Computed values

| Compound | Space group | Case | Method | Remark | Result | experiment |
|---|---|---|---|---|---|---|
| melt-quenched amorphous (Ta2O5)0.379(HfO2)0.621 | - | - | r2SCAN with HSE06's shift | a learned potential made the glass | calculated Tauc optical gap 4.85 eV; optical constant n at 633 nm 2.087 | - |
| Lu2Sn2O7 (lutetium stannate) | Fd-3m, no. 227 | point defect V(Lu), growth conditions giving the lowest defect formation energy | r2SCAN with HSE06 band edges | - | E_f(q = +3, EF = E_VBM) 4.72 eV; E_f(q = +2, EF = E_VBM) 4.91 eV; E_f(q = 0, EF = E_VBM) 5.86 eV; E_f(q = -2, EF = E_VBM) 8.24 eV; E_f(q = -3, EF = E_VBM) 9.56 eV | - |
| GaIrFe2 | P4/mmm, no. 123 | - | r²SCAN | - | formation energy from the elements -0.24 eV per atom | - |
| Ga2Ta3 | P4/mbm, no. 127 | - | PBEsol with spin–orbit coupling | - | a-axis resistivity at room temperature 28 micro-ohm cm; c-axis resistivity at room temperature 11 micro-ohm cm | - |
| In2AgAsS2 | I-4m2, no. 119 | n-type carriers | HSE06 with spin–orbit coupling | - | S at carrier concentration 1e+18 cm⁻³ and T = 900 K -348 μV/K; S at carrier concentration 1e+19 cm⁻³ and T = 900 K -180 μV/K; S at carrier concentration 1e+20 cm⁻³ and T = 900 K -67 μV/K | - |
| Al3GaSb4 | P-43m, no. 215 | point defect Mg(Ga) | r2SCAN+rVV10 with HSE06 band edges | - | acceptor ionization energy (0/1-) 0.04 eV; (0/1-) level's depth below the conduction band minimum 1.08 eV | - |
| hexagonal iron germanide | - | -3.6% strain along [1-100], no Poisson relaxation | PBEsol+SOC | - | density of states within about 0.2 eV of the Fermi energy 0.771 states/eV per atom; largest atomic spin magnetic moment 1.569 μB; maximum absolute m_orb over all atomic sites 0.046 μB | unstrained FeGe (B35-type hexagonal kagome (CoSn type), P6/mmm): ordered moment 1.5 μB (single crystal, for Fe, neutron scattering) |
| PtLaMg | P4/nmm, no. 129 | (100) slab, 8.4 Å thick | HSE | - | WF 3.10 eV | - |